Q: What does PBEsol give for In2BiSb (space group P-4m2)?
A: The volume is 36 Å³/atom.

Task: estimate the r2SCAN+U result for tetragonal NaCeCu2F8 (space group I422, #97).
Answer: volume 13 Å³/atom

Task: estimate the HSE06+D3(BJ) result for monoclinic Zr2PtS4Se2 (space group C2/m, #12).
Answer: volume 21 Å³/atom

Q: What does PBEsol give for wolframite-type ScNbO4 (space group P2/c) (+1% uniaxial strain along [001])?
A: The volume is 12 Å³/atom.

Q: What does r2SCAN+U give for triclinic Na4Cu(P3O9)2·4H2O (space group P-1, #2)?
A: The volume is 11 Å³/atom.
As measured, Na4Cu(P3O9)2·4H2O (P-1) has a volume of 11.05 Å³/atom (diffraction).

Q: What does HSE06 give for Ca10InNb5O24 (space group P-1)?
A: The volume is 13 Å³/atom.

Q: What does HSE06 give for PdPtAuCu2 (space group Cm)?
A: The volume is 14 Å³/atom.

Task: estimate the r2SCAN result for monoclinic LaCuGe3 (space group P2/m, #10).
Answer: volume 20 Å³/atom

Task: estimate the LDA result for tetragonal BaIn2Te4 (space group I422, #97).
Answer: volume 35 Å³/atom

Q: What does r2SCAN give for Zr2PtGa2 (space group C2/m)?
A: The volume is 18 Å³/atom.

Q: What does r2SCAN give for Mg2VPt3Sb3 (space group Cc)?
A: The volume is 20 Å³/atom.

Task: estimate the HSE06 result for RaSnF6 (space group R-3).
Answer: volume 16 Å³/atom